InGa3P2Sb2 (space group C2) was studied in DFT (r2SCAN), where its heat of formation equals -0.3 eV atom⁻¹.
Within DFT (r2SCAN), In2AgLa3 (space group P-3m1, #164) is found to have a heat of formation of -0.5 eV atom⁻¹.
C13H24OS2 (space group P2_1, #4) was studied in r2SCAN+rVV10, where its elastic modulus c44 equals 6.6 GPa, its elastic modulus c55 equals 5.9 GPa, its elastic modulus c66 equals 9.0 GPa, its elastic modulus c15 equals -1.8 GPa, its elastic modulus c25 equals 0.6 GPa and its elastic modulus c35 equals -0.2 GPa.
Within hybrid DFT (HSE06), MgCa3Se4 (space group P4/mmm, #123) is found to have a computed smallest direct band-gap energy Eg,dir of 2.94 eV.
Zn2Pd2Mg (space group C2/m, #12) was studied in DFT (r2SCAN), where its elastic modulus c11 equals 197 GPa, its elastic modulus c12 equals 86.9 GPa, its elastic modulus c13 equals 63.9 GPa, its elastic modulus c22 equals 189 GPa, its elastic modulus c23 equals 62.7 GPa and its elastic modulus c33 equals 207 GPa.
Within rev-vdW-DF2, CdYCsSe3 (space group Cmcm, #63) is found to have an a of 4.251 Å, a unit-cell edge length b of 15.843 Å and a c-axis lattice parameter of 11.072 Å. Experiment gives CdYCsSe3 (Cmcm) a = 4.239, b = 15.819, c = 11.064 Å (153 K, diffraction, on the paper's own axes).
Sc5P4S (space group I4/mmm, #139) (at 6 GPa) was studied in HISS, where its atomic volume equals 17 Å^3/atom.
AsN4S4F5 (space group P2_1/m, #11) was studied in r2SCAN+rVV10, where its As 4s electron count per atom (filled states) equals 0.7, its occupied As 4s band centre relative to the VBM equals -11.31 eV, its As 4p electron count per atom (filled states) equals 1.0, its occupied As 4p band centre relative to the VBM equals -7.34 eV, its N 2p electron count per atom (filled states) equals 3.5 and its occupied N 2p band centre relative to the VBM equals -4.00 eV.
Within DFT (r2SCAN), AlGa9In2 (space group P4/mmm, #123) is found to have a nearest-neighbour bond length d(Ga–Al) of 2.72 Å, a shortest Ga–Ga bond length of 2.72 Å and a nearest-neighbour bond length d(In–Ga) of 3.00 Å.
Within r2SCAN+DMFT at 600 K with J = 1 eV and a fixed double counting, Fe2NiS3 (space group R-3c, #167) (j: 1.0, double counting: fixed, bands: r2scan, kelvin: 600) is found to have a magnetic-ion share of the DMFT DOS at the gap edge where that share is smaller (0 if gapless or if a wide band sets the gap) of 0.00 %.
Within optB86b-vdW, W4TaZrTi2Si4 (space group Amm2, #38) (at the lattice parameters of Hf2ZrTaW4Si4) is found to have a mean density of states in a window of roughly ±0.4 eV centred on EF of 0.747 states/eV per atom.
Within r2SCAN + spin-orbit coupling, SnAgHo (space group P6_3mc, #186) (remark: The undoped crystal's own electrons and holes change the coefficient by 10 μV/K or more up to 10²⁰ per cm³ at 300 K, up to 10²⁰ at 600 K and up to 10²¹ at 900 K, and the second set's often at heavier doping and lower temperature too. Those values, of which some even have their sign reversed, hang on the overlap, and on giving electrons and holes the same relaxation time. r2SCAN can close a real gap. In the DFT code and without spin-orbit coupling, HSE06 gives these bands no gap) is found to have a 300 K conductivity-to-relaxation-time ratio (undoped) of 77 ×10¹⁸ per Ω m s, a 600 K conductivity-to-relaxation-time ratio (undoped) of 77 ×10¹⁸ per Ω m s and a 900 K conductivity-to-relaxation-time ratio (undoped) of 78 ×10¹⁸ per Ω m s.
Ni6WNb (space group Pmm2, #25) was studied in DFT (r2SCAN), where its volume-specific absorption cross-section σ_abs/V of a small sphere in H₂O (400–700 nm) equals 7.4 μm²/μm³ and its volume-specific absorption cross-section σ_abs/V of a small sphere in H₂O (700–1350 nm) equals 2.9 μm²/μm³.
Within DFT (r2SCAN), the 99Ru Mössbauer effect in Ru2NiLa4 (space group Fdd2, #43) is found to have a Ru Mössbauer isomer shift with respect to ruthenium metal of 0.05 mm/s, a Mössbauer quadrupole coupling of ruthenium of -0.74 mm/s, an EFG tensor eigenvalue Vzz for Ru of -9.53 ×10²¹ V/m² and an EFG asymmetry parameter η at the Ru site of 0.16.
Au5V (space group P2/m, #10) (+1.5% (001) biaxial strain, out-of-plane dimension fixed) was studied in DFT (PBEsol), where its mean density of states in a window of roughly ±0.4 eV centred on EF equals 0.703 states/eV per atom, its maximum phonon frequency at Γ (simulation cell) equals 181.1 cm-1, its largest local magnetic moment (spin contribution) equals 2.389 μ_B, its strain energy per atom equals 7.736 meV atom⁻¹ and its average of the two in-plane principal stresses (tension taken as positive) equals 4.732 GPa.
Within DFT (r2SCAN), Ca2Pd2Li (space group Immm) is found to have a mean density of states in a window of roughly ±0.2 eV centred on EF of 0.358 states/eV per atom, a Drude ħω_p (rms average over x, y and z) of 5.032 eV and a direction-averaged ρλ of 15.34 10⁻¹⁶ Ω m².